Simulation summary

Crystal & Space group & Method & Remark & Result & measured \\
\hline
Sc3Ag2Ir & P-3m1 & DFT-PBEsol & - & coefficient of linear expansion at 300 K averaged over the three principal axes 12.13 ×10⁻⁶ K⁻¹; Gruneisen gamma at 300 K 1.925; C_p at 300 K 149.04 J/(mol K); entropy at 298.15 K 236.40 J/(mol K) & - \\
rocksalt burnt lime (CaO) & - & DFT-r2SCAN & - & coefficient of linear expansion at 300 K averaged over the three principal axes 10.85 ×10⁻⁶ K⁻¹; Gruneisen gamma at 300 K 1.530; C_p at 300 K 42.40 J/(mol K); entropy at 298.15 K 39.08 J/(mol K) & linear thermal expansion coefficient 13.8 10⁻⁶/K (273 to 1973 K), Grüneisen parameter 1.27, heat capacity 42.24 J/(mol K), standard entropy 39.75 J/(mol K) \\
Bi₂ScAlO₆ & #146 & DFT-r2SCAN & - & coefficient of linear expansion at 300 K averaged over the three principal axes 6.404 ×10⁻⁶ K⁻¹; Gruneisen gamma at 300 K 0.817; C_p at 300 K 197.8 J/(mol K); entropy at 298.15 K 214.8 J/(mol K) & - \\
hcp elemental potassium (K) & #194 & DFT-PBEsol & doubtful & coefficient of linear expansion at 300 K averaged over the three principal axes 59.04 ×10⁻⁶ K⁻¹; linear thermal expansion coefficient perpendicular to the c axis at 300 K 48.49 ×10⁻⁶ K⁻¹; linear expansion coefficient α_∥c at 300 K 80.12 ×10⁻⁶ K⁻¹; Gruneisen gamma at 300 K 1.116; C_p at 300 K 26.84 J/(mol K); entropy at 298.15 K 61.43 J/(mol K) & K (A2 (bcc), Im-3m): linear thermal expansion coefficient 84 10⁻⁶/K (273 to 323 K); K (Im-3m): linear thermal expansion coefficient 84 10⁻⁶/K (273 to 373 K, mean linear), linear thermal expansion coefficient 83 10⁻⁶/K (295 K), heat capacity 29.4 J/(mol K), standard entropy 64.7 J/(mol K) (298.15 K, evaluated compilation); K (bcc, Im-3m): Grüneisen parameter 1.34 \\
scheelite-type calcium molybdenum oxide (CaMoO4) & - & DFT-PBEsol & - & coefficient of linear expansion at 300 K averaged over the three principal axes 12.49 ×10⁻⁶ K⁻¹; Gruneisen gamma at 300 K 1.246; C_p at 300 K 115.14 J/(mol K); entropy at 298.15 K 123.12 J/(mol K) & linear thermal expansion coefficient 15.9 10⁻⁶/K (scheelite, polycrystal, 298 to 1123 K, dilatometry), Grüneisen parameter 0.884 (293 K, Hill average from single-crystal elastic constants), heat capacity 114.3 J/(mol K) (298.15 K, low-temperature calorimetry), standard entropy 122.6 J/(mol K) (298.15 K, evaluated compilation) \\
Ti2Pt2SiGe & P-4m2 & DFT-PBEsol & - & coefficient of linear expansion at 300 K averaged over the three principal axes 6.651 ×10⁻⁶ K⁻¹; Gruneisen gamma at 300 K 1.567; C_p at 300 K 137.10 J/(mol K); entropy at 298.15 K 169.14 J/(mol K) & - \\
copper indium selenide (CuInSe2) & #156 & DFT-r2SCAN & - & coefficient of linear expansion at 300 K averaged over the three principal axes 9.448 ×10⁻⁶ K⁻¹; linear thermal expansion coefficient perpendicular to the c axis at 300 K 8.204 ×10⁻⁶ K⁻¹; linear expansion coefficient α_∥c at 300 K 11.94 ×10⁻⁶ K⁻¹; Gruneisen gamma at 300 K 0.995; C_p at 300 K 96.68 J/(mol K); entropy at 298.15 K 163.20 J/(mol K) & CuInSe2 (I-42d): linear thermal expansion coefficient 6.6 10⁻⁶/K, linear thermal expansion coefficient 9.15 10⁻⁶/K (in the basal plane, 300 K, powder X-ray diffraction), standard entropy 163 J/(mol K) (298 K, EMF); CuInSe2 (chalcopyrite, I-42d): linear thermal expansion coefficient 7.9 10⁻⁶/K (along c, 298 K) \\
Pd₃MgIn₂ & #164 & DFT-PBEsol & - & coefficient of linear expansion at 300 K averaged over the three principal axes 14.91 ×10⁻⁶ K⁻¹; Gruneisen gamma at 300 K 2.416; C_p at 300 K 150.00 J/(mol K); entropy at 298.15 K 240.24 J/(mol K) & - \\
ordered Na₂Se₀.₇₅S₀.₂₅ & #221 & PET-OMAD-S (machine-learned potential) & - & coefficient of linear expansion at 300 K averaged over the three principal axes 30.14 ×10⁻⁶ K⁻¹; Gruneisen gamma at 300 K 1.483; C_p at 300 K 74.61 J/(mol K); entropy at 298.15 K 109.53 J/(mol K) & - \\
B2 ScRu & - & DFT-PBEsol & - & coefficient of linear expansion at 300 K averaged over the three principal axes 8.962 ×10⁻⁶ K⁻¹; Gruneisen gamma at 300 K 1.685; C_p at 300 K 48.52 J/(mol K); entropy at 298.15 K 63.20 J/(mol K) & - \\
zincblende magnesium selenide (MgSe) & #216 & DFT (LDA) & - & coefficient of linear expansion at 300 K averaged over the three principal axes 4.048 ×10⁻⁶ K⁻¹; Gruneisen gamma at 300 K 0.414; C_p at 300 K 45.84 J/(mol K); entropy at 298.15 K 65.54 J/(mol K) & MgSe (phase not stated): standard entropy 62.8 J/(mol K) (298 K); MgSe (rock salt, Fm-3m): heat capacity 47.98 J/(mol K) (298 K) \\